At the r²SCAN level, the (100) post-perovskite PtCaO3 surface (top layer PtCaO3, then PtCaO3, from the bulk band edges) shows a surface ionization potential (IP) of 4.80 eV.
At the r²SCAN+rVV10 level, the (0001) Sb2Te3 surface (space group P-3c1) shows a surface ionization potential (IP) of 4.98 eV.
According to HSE, the (011) FeSO4 surface (space group Pnma) (top layer half a plane of FeO2, then O, from the bulk band edges) has a surface ionization potential (IP) of 7.44 eV.
At the HSE level, the (0001) 2H-MoS2 surface (space group P6_3/mmc) (top layer S, then Mo, from the bulk band edges) shows a surface ionization potential (IP) of 5.70 eV. As measured, MoS2 (2H monolayer, P63/mmc) has a surface ionisation energy of 6.02 eV (monolayer, UPS).
At the r²SCAN level, the (010) surface of ZnAlAsSe (space group Pmn21) shows a surface ionization potential (IP) of 5.45 eV.
At the r²SCAN+rVV10 level, the (0001) ZnAs2Cl2 surface (space group P-3m1) shows a surface ionization potential (IP) of 4.99 eV.
According to r²SCAN+rVV10, the (010) YKGeO4 surface (space group Pnma) has a surface ionization potential (IP) of 5.57 eV.
At the HSE level, the (010) Ga4Ba3O9 surface (space group P-1) (top layer O, then 2 Ga, from the bulk band edges) shows a surface ionization potential (IP) of 6.79 eV.
At the HSE level, the (010) surface of BaV2O6 (space group C2/m) (7.5 Å film) shows a surface ionization potential (IP) of 7.82 eV.
According to HSE, the (011) surface of Ba3Al2As4 (space group Pnma) (ending in Ba over As, from the bulk band edges) has a surface ionization potential (IP) of 3.07 eV.
According to r²SCAN, the (100) ordered Mg0.75Zn0.25O surface (space group P4/nmm) (d_slab = 7.5 Å) has a surface ionization potential (IP) of 4.42 eV.
At the r²SCAN level, the (100) Ba2CdB2O6 surface (space group Ccce) shows a surface ionization potential (IP) of 5.26 eV.
According to r²SCAN, the (100) Cr2CaO4 surface (space group Pnma) has a surface ionization potential (IP) of 2.79 eV.
At the HSE level, the (110) ordered BaTe0.5Se2.5 surface (space group Cm) (top layer BaSe2, then Te, from the bulk band edges) shows a surface ionization potential (IP) of 4.62 eV.
According to GGA-PBEsol, the (110) Sn2BaO3 surface (space group C2/c) (d_slab = 5.0 Å) has a surface ionization potential (IP) of 4.69 eV.
At the r²SCAN level, the (100) SrSbF5 surface (space group Pbcm) (top layer 2 F, then Sb, from the bulk band edges) shows a surface ionization potential (IP) of 7.40 eV.
At the HSE12 level, the (110) HgAg2GeS2Te2 surface (space group Fmm2) (d_slab = 6.0 Å) (remark: doubtful: this k-mesh is coarse for a metal) shows a surface ionization potential (IP) of 6.14 eV.
At the HSE level, the (110) Hf3GeO8 surface (space group P-43m) (top layer HfGeO4, then 2 O, from the bulk band edges) shows a surface ionization potential (IP) of 7.80 eV.
According to HSE, the (110) ScInAs2O8 surface (space group I-4m2) (top layer 2 O, then InAs, from the bulk band edges) has a surface ionization potential (IP) of 9.35 eV.
According to DFT-LDA, the (11-20) surface of Mg4ZnSe5 (space group R3m) (6.2 Å film) has a surface ionization potential (IP) of 6.01 eV.
According to r²SCAN, the (001) VY3O7 surface (space group C222_1) (top layer O, then O and YV, from the bulk band edges) has a surface ionization potential (IP) of 6.44 eV.
According to r²SCAN, the (010) Cr2Ag2GeS6 surface (space group C2/m) (top layer AgCr, then 2 S, from the bulk band edges) has a surface ionization potential (IP) of 5.89 eV.
At the HSE level, a (100)-oriented surface of iridarsenite (IrAs2) (top layer As, then Ir, from the bulk band edges) shows a surface ionization potential (IP) of 5.45 eV.
At the r²SCAN level, the (100) MgAs2 surface (space group I4_122) (top layer 2 As, then As, from the bulk band edges) shows a surface ionization potential (IP) of 5.73 eV.